Simulation summary

| Formula | Symmetry | Case | Method | Result | experiment |
|---|---|---|---|---|---|
| ordered Sn0.5Si2.5N4 | R-3m | - | GFN1-xTB (tight binding) | lowest zone-center optical phonon frequency (negative if imaginary) 184.3 cm^-1 | - |
| Pt3Sn/Pt(111) at −0.7% strain, 100 °C | - | - | RPBE | εd -2.36 eV; energy change of the most favourable swap with the second atomic layer 0.43 eV | - |
| Cu2As | P-62m | - | r2SCAN meta-GGA | heat of formation 0.1 eV atom⁻¹ | - |
| RbBiClF6 | Pm | - | HSE06 hybrid DFT | theoretical direct band gap 3.03 eV | - |
| Al3SbSe4 | C2/m | start: r²SCAN | GW (G0W0@r²SCAN) | theoretical energy gap 2.5 eV | - |
| sulvanite-type Cu3TaS4 | P-43m | - | HSE06 hybrid DFT | theoretical energy gap 3.0 eV | band gap 2.75 eV (sulvanite) |
| K2TaCl6 | Fm-3m | - | DFT (PBE) | maximum local magnetic moment 0.54 Bohr magnetons; magnetization 0.04 T; unsigned degree of spin polarisation at EF 100 %; energy change from FM to the most stable non-FM ordering 27 meV per magnetic atom | - |
| HgBr | I4/mmm | - | r²SCAN+D4 | atomic volume 31 Å³/atom | volume 30.00 Å³/atom (diffraction) |
| Zr2As | I4/mcm | - | r2SCAN meta-GGA | heat of formation -1.0 eV atom⁻¹ | - |
| Cr3F8 | P2 | - | r2SCAN meta-GGA | mass density 3.48 g/cm^3; formation energy ΔEcp relative to the most competing phases 43 meV/atom; E_coh 4.56 eV atom⁻¹ | - |
| ClO2 | P-1 | - | the Bethe-Salpeter equation (on r²SCAN's bands) | Bethe-Salpeter binding energy Eb of the first singlet exciton 0.440 eV; energy of the first bright exciton relative to the lowest singlet exciton 0.000 meV; first bright exciton's total oscillator strength 3.65 per nm³; f_osc (first bright exciton, optimal polarization) 10.9 per nm³; exciton singlet–triplet splitting 1669.5 meV | - |
| HfSiO4(110) surface | I4_1/amd | film 9.3 angstroms in thickness | PBE0@PBE | theoretical energy gap 7.1 eV | bulk HfSiO4 (amorphous): band gap 6.0 eV |
| Mg3SbAs | P3m1 | - | r²SCAN+rVV10 | magnetic moment 0.0 μB per atom | - |
| LiMgN | Fddd | - | r²SCAN+rVV10 | heat of formation -0.8 eV atom⁻¹ | - |
| BaHg2 | Imma | - | r²SCAN+rVV10 | solar-weighted absorptance of a planar surface 39 %; localized surface plasmon resonance quality factor −ε1/ε2 at 633 nm 0.43; R at 633 nm 58 %; visible light transmittance of a film 10 nm thick 34 %; 633 nm reflectivity contrast between light polarizations 14 points | - |
| HgZnSe2 | P-4m2 | - | r²SCANh | atomic volume 26 Å³/atom | - |
| wurtzite BP | - | at a pressure of 8 GPa | DFT (PBEsol) | atomic volume 11 Å³/atom | BP (F-43m) at ambient pressure: volume 11.68 Å³/atom (diffraction) |
| Sc2Ni2Sn | P4/mbm | - | r2SCAN meta-GGA | solar-weighted absorptance of a planar surface 40 %; localized surface plasmon resonance quality factor −ε1/ε2 at 633 nm 0.06; R at 633 nm 57 %; visible light transmittance of a film 10 nm thick 24 %; 633 nm reflectivity contrast between light polarizations 0 points; median-to-maximum ratio of the plasma frequencies along the three principal axes 0.50 | - |
| Co2TiO4 | Imma | - | r²SCAN+U+rVV10 | heat of formation -2.1 eV atom⁻¹ | Co2TiO4 (Fd-3m): formation enthalpy -1447 kJ/mol (298 K) |
| KTaTe2 | P6_3/mmc | - | r2SCAN meta-GGA | mass density 7.04 g/cm^3; formation energy ΔEcp relative to the most competing phases 124 meV/atom; E_coh 3.99 eV atom⁻¹ | - |
| LuOF | R-3m | - | HSE06 hybrid DFT | theoretical direct band gap 6.96 eV; mass density 9.28 g/cm^3; formation energy ΔEcp relative to the most competing phases 29 meV/atom | - |
| wurtzite ZnS | P6_3mc | ε_[0001] = +1.6%, uniaxial | DFT (PBE) | atomic volume 20 Å³/atom | unstrained ZnS (P63mc): volume 19.81 Å³/atom (diffraction) |
| HoCrO4 | I4_1/a | - | a learned potential, quasi-harmonic to first order, on a structure that the potential relaxed and DFT didn't | average linear thermal expansion coefficient at room temperature (machine-learning potential) 5.9 ppm/°C; mean linear thermal expansion coefficient from 300 to 1000 K predicted by a machine-learning potential 7.0 ppm/°C; thermodynamic Grüneisen parameter at room temperature computed with a machine-learned interatomic potential 1.04; αV KT (300 K, ML potential) 2.79 MPa/K; αa(300 K) from a machine-learned interatomic potential 3.9 ppm/°C; αb (300 K, MLIP) 3.9 ppm/°C | - |
| smithsonite (ZnCO3) | - | at a pressure of 2.5 GPa | DFT (PBEsol) | elastic tensor component C33 167.2 GPa; elastic tensor component C44 47.32 GPa; νH 0.321; longitudinal sound velocity vl (polycrystalline) 6.986 km s⁻¹; isotropic aggregate VS 3.590 km s⁻¹; Debye temperature from elastic constants 572.2 K | - |
| K3Li(SO4)2 | P-3m1 | - | r2SCAN meta-GGA | theoretical energy gap 6.6 eV | - |
| CoO | C2221 | - | r²SCAN+U | magnetic moment 0.0 μB per atom | - |
| Ag2MnTiF8 | I-4 | - | PBE+U | largest atomic spin magnetic moment 4.640 Bohr magnetons | - |
| Lu2CdSe4 | Fd-3m | +1% (110) biaxial strain | DFT (PBEsol) | reciprocal of the direction-averaged inverse hole effective mass 0.273 mₑ; total energy per atom referenced to zero strain 1.425 meV/atom; mean in-plane stress σ∥ (positive = tensile) 0.921 GPa | - |
| ordered Ge0.5Sn0.5C | P-4m2 | - | WC | theoretical direct band gap 1.538 eV | - |
| CsCuO | Cmcm | - | r²SCAN+rVV10 | mass density 4.67 g/cm^3; formation energy ΔEcp relative to the most competing phases -48 meV/atom; E_coh 3.68 eV atom⁻¹ | - |
| Nb2Ga7C | R-3m | - | r2SCAN meta-GGA | width of the energy window where the principal components of Re ε differ in sign 0.00 eV; CIELAB chroma 3; lightness index L* 92; CIELAB red–green component 0.00; b* 3; lowest of the three principal plasma energies 3.07 eV | - |
| BeSiO3 | Cc | - | a learned potential, on a structure that the potential relaxed and DFT didn't | mean atomic volume of the structure optimised with a machine-learned potential and not with DFT 11.70 Å³/atom; MLIP formation energy (MLIP-relaxed structure, no DFT relaxation) -3.064 eV atom⁻¹; MLP-predicted formation energy with respect to competing phases for a structure relaxed by the MLP only, without DFT 120 meV/atom | - |